CuGa3Sb2Te2 (No. 115) | HSEsol | theoretical least direct gap: 0.68 eV | theoretical band gap with spin-orbit coupling: 0.44 eV | density: 5.85 g/cm³ | energy above competing phases: 9 meV/atom
Li2HfS3 (C2/m) | DFT-HSE06 | theoretical least direct gap: 2.66 eV
orthorhombic-I zirconium oxide | GW (G0W0@r²SCAN) | theoretical least direct gap: 5.87 eV | quasiparticle weight at valence top: 0.76 | quasiparticle weight at conduction bottom: 0.81 | theoretical band gap with spin-orbit coupling: 5.71 eV | theoretical least direct gap with spin-orbit coupling: 5.87 eV; vs lab value: ZrO2 (monoclinic, P21/c): smallest direct gap = 5.3 eV (electron energy loss spectroscopy); ZrO2 (phase not stated): band gap = 5.8 eV (gate oxide)
C11H11N3S2 (No. 2) | r²SCAN+rVV10 | theoretical least direct gap: 2.98 eV
CaI2·4H2O (No. 14) | r²SCAN+rVV10 | theoretical least direct gap: 4.43 eV | theoretical band gap with spin-orbit coupling: 4.18 eV
ScTlPo2 (No. 166) | DFT-HSE06 | theoretical least direct gap: 0.88 eV | theoretical band gap with spin-orbit coupling: 0.00 eV
LiTl2AgS4 (I-4) | DFT-HSE06 | theoretical least direct gap: 1.28 eV | theoretical band gap with spin-orbit coupling: 1.29 eV | theoretical least direct gap with spin-orbit coupling: 1.29 eV
Na3Cd2Cl7 (Cmc21) | DFT-HSE06 | theoretical least direct gap: 4.56 eV | theoretical band gap with spin-orbit coupling: 4.56 eV
In2RuMoSe6 (P1) | r²SCAN+rVV10 | theoretical least direct gap: 0.62 eV
BiSb3Te3S3 (Cm) | DFT-HSE06 | theoretical least direct gap: 0.55 eV | theoretical band gap with spin-orbit coupling: 0.26 eV | theoretical least direct gap with spin-orbit coupling: 0.26 eV
KCuP2O6 (C2/c) | DFT-HSE06 | theoretical least direct gap: 4.63 eV | theoretical band gap with spin-orbit coupling: 4.59 eV
Li2CaSnGeTe4 (No. 8) | HSEsol | theoretical least direct gap: 1.18 eV | theoretical band gap with spin-orbit coupling: 1.04 eV | density: 5.14 g/cm³ | energy above competing phases: 50 meV/atom
Mg2Si2As3P (No. 5) | GW (G0W0@r²SCAN) | theoretical least direct gap: 2.14 eV | quasiparticle weight at valence top: 0.77 | quasiparticle weight at conduction bottom: 0.79 | theoretical band gap with spin-orbit coupling: 2.11 eV | theoretical least direct gap with spin-orbit coupling: 2.11 eV
AgCuGaBS4 (I-4) | DFT-HSE06 | theoretical least direct gap: 2.90 eV
zinc indate (No. 62) | DFT-HSE06 | theoretical least direct gap: 2.31 eV | theoretical band gap with spin-orbit coupling: 2.29 eV
Cu2NiSn3S8 (R-3m) | DFT-HSE06 | theoretical least direct gap: 1.42 eV | theoretical band gap with spin-orbit coupling: 1.34 eV